{"compound": "Mg₃Nb₂O₈", "space_group": "C2/m", "system": "under uniaxial strain of -4.5% in the [001] direction", "method": "r2SCAN", "remark": "without LO-TO splitting", "highest phonon wavenumber at q = 0 (without LO–TO splitting) [cm⁻¹]": 859}
{"compound": "Mg₂Os₂P", "space_group": "P4/mbm", "method": "PBEsol", "remark": "without LO-TO splitting", "highest phonon wavenumber at q = 0 (without LO–TO splitting) [cm⁻¹]": 426}
{"compound": "Pd₅Al", "space_group": "C2/m", "system": "using the Pd₅Sn cell parameters", "method": "PBEsol", "remark": "without LO-TO splitting", "highest phonon wavenumber at q = 0 (without LO–TO splitting) [cm⁻¹]": 208}
{"compound": "KAlGe", "space_group": "P6̄m2", "method": "MACE-MPA-0 (machine-learned potential)", "remark": "without LO-TO splitting", "highest phonon wavenumber at q = 0 (without LO–TO splitting) [cm⁻¹]": 339}
{"compound": "GaAl2As2Bi", "space_group": "Cm", "method": "PET-OMat-S (machine-learned potential)", "remark": "without LO-TO splitting", "highest phonon wavenumber at q = 0 (without LO–TO splitting) [cm⁻¹]": 339}
{"compound": "LaZn", "space_group": "Pm3̄m", "system": "using the LuZn cell parameters", "method": "PET-OMAD-S (machine-learned potential)", "remark": "without LO-TO splitting", "highest phonon wavenumber at q = 0 (without LO–TO splitting) [cm⁻¹]": 175}
{"compound": "Dion–Jacobson layered perovskite CsLaNb₂O₇", "method": "r2SCAN", "remark": "without LO-TO splitting", "highest phonon wavenumber at q = 0 (without LO–TO splitting) [cm⁻¹]": 931, "lab value": "highest zone-centre phonon 930 cm⁻¹ (powder, Raman)"}
{"compound": "LaPbO₂Cl", "space_group": "P2₁/m", "method": "SevenNet-0+D3(BJ) (machine-learned potential)", "remark": "without LO-TO splitting", "highest phonon wavenumber at q = 0 (without LO–TO splitting) [cm⁻¹]": 443}
{"compound": "In₄Au₄BiSb₃", "space_group": "P4̄3m", "system": "using the In₄Ni₄BiSb₃ cell parameters", "method": "MACE-MPA-0 (machine-learned potential)", "remark": "without LO-TO splitting", "highest phonon wavenumber at q = 0 (without LO–TO splitting) [cm⁻¹]": 206}
{"compound": "SrCu₂Ga", "space_group": "R3̄m", "method": "r2SCAN", "remark": "without LO-TO splitting", "highest phonon wavenumber at q = 0 (without LO–TO splitting) [cm⁻¹]": 223}
{"compound": "Fe₂Co₂PtNi", "space_group": "P4/mmm", "method": "PBEsol", "remark": "without LO-TO splitting", "highest phonon wavenumber at q = 0 (without LO–TO splitting) [cm⁻¹]": 293}
{"compound": "BaS₂", "space_group": "Immm", "system": "+3.6% (010) biaxial strain", "method": "PBEsol", "remark": "without LO-TO splitting", "highest phonon wavenumber at q = 0 (without LO–TO splitting) [cm⁻¹]": 480, "lab value": "BaS2 (C2/c): highest zone-centre phonon 474 cm⁻¹ (nanostructure, Raman)"}